crystal, space group, case, theory, remark, result, measured
Zr3SeCl7, "P3m1, no. 156", -, r2SCAN+rVV10 shifted to the HSE06 gap, -, computed optical absorption onset relative to E_g 0.11 eV; absorption threshold for vertical transitions at α = 10 μm⁻¹ 1.68 eV; 589 nm absorption coefficient due to k-conserving transitions 7.5 per μm; maximum theoretical PV efficiency for a 0.5-micrometer-thick absorber (direct absorption only) 25.5 %, -
SrMg3SiN4, "I41/a, no. 88", -, PBEsol, -, cell length a 11.510 Å; c-axis length 13.542 Å, "a = 11.495, c = 13.512 Å (293 K, diffraction)"
ScRuSn, "Cmcm, no. 63", -, r2SCAN, -, Sn 5p electron count per atom (filled states) 2.9; occupied Sn 5p band center relative to the Fermi level -3.15 eV, -
Li4TaNb3O12, "R3, no. 146", tantalum vacancy, r2SCAN with HSE06 band edges, -, unpaired electron count at charge +1 0.00; unpaired electron count at charge 0 1; unpaired electron count at charge -5 0.00, -
C22H14N2, "P21/c, no. 14", at 6 GPa, PET-MAD-S 1.6+D3(BJ) (machine-learned potential), without LO-TO splitting, highest Γ-point phonon frequency 3561 1/cm, -
CsRb2CdH5, I4/mcm, -, r2SCAN with HSE06 band edges, -, Fermi-level limit for hole doping measured upward from the top of the valence band 1.85 eV; depth of the n-type pinning level below E_C 0.45 eV, -
β-Ga2O3/β-Al1.25In0.5Ga0.25O3 heterojunction grown on β-Ga2O3(010), -, -, a dielectric-dependent hybrid + SOC, this method failed a lab check: barrier for holes, VBO (β-Ga2O3 − β-Al1.25In0.5Ga0.25O3) 0.121 eV, -
C11H9BrN4S, "Pc, no. 7", -, r2SCAN+rVV10, -, hole effective mass along the c axis 4.7 m_e; effective hole mass m_h along the reciprocal axis a* 46 m_e, -
V2O3F2, "P-1, no. 2", -, r2SCAN+U shifted to the HSE06 gap, -, refractive index at 589 nm at 15° to the c axis 2.33; refractive index for 589 nm light polarised at an angle of 33° to the b-axis 2.50; refractive index n at 25° from [100] (λ = 589 nm) 2.73, -
Sr2Au6GeSi, "Pmmn, no. 59", -, r2SCAN, -, atomic volume 22.5 Å³ per atom, -
niobium disilicide, "Cmcm, no. 63", -, PET-MAD-S 1.6 (machine-learned potential), -, shear modulus (VRH average) 81.43 GPa; modulus of elasticity (Hill average) 208.3 GPa; Hill-averaged Poisson ratio 0.279; polycrystalline longitudinal sound velocity 6.891 km/s; polycrystalline transverse sound velocity 3.816 km/s; Debye temperature Θ_D from the average sound velocity 516.0 K, "NbSi2 (P6222): shear modulus 153.2 GPa (single crystal, resonant ultrasound spectroscopy), Young's modulus 362.8 GPa (single crystal, resonant ultrasound spectroscopy), Debye temperature 579 K (calorimetric, low-temperature specific heat); NbSi2 (P6422): Poisson's ratio 0.18 (single crystal, isotropic average of resonant ultrasound elastic constants)"
SrSbAsO6, P312, -, r2SCAN, -, softest optical mode frequency at q = 0 (negative if unstable) 127.7 1/cm; mean phonon thermal conductivity κ_ph at a temperature of 300 K 9.540 W/(m K); 300 K lattice thermal conductivity (LTC) transverse to the c axis 11.69 W/(m K); c-axis lattice thermal conductivity at 300 K 5.237 W/(m K); average κ_L at 300 K (isotopically pure) 9.587 W/(m K), -
ordered HgS0.4Te0.6, "F222, no. 22", "bismuth replacing tellurium (site 1 of 2), 1 in 9", HSE06, -, substitutional energy 1.53 eV, -
Ga4NbO8, "C2/m, no. 12", -, r2SCAN, -, O 2p electron count per atom (filled states) 4.9; centroid of the occupied O 2p PDOS (E_VBM = 0) -5.93 eV, -
Sr2MgGeN, "P4/mmm, no. 123", -, r2SCAN, -, Drude plasma energy ħΩ_p 2.79 eV; RMS Fermi velocity 4.72 ×10⁵ m/s; electrical resistivity times electron MFP 31.9 ×10⁻¹⁶ Ω m²; plasma frequency along the direction where it is lowest 1.66 eV; largest principal value of ω_p 4.23 eV; resistivity–mean free path product along the best axis 15.4 ×10⁻¹⁶ Ω m², -
PuMoB4, Pbam, -, r2SCAN, -, net magnetization 0.00 μB/atom, -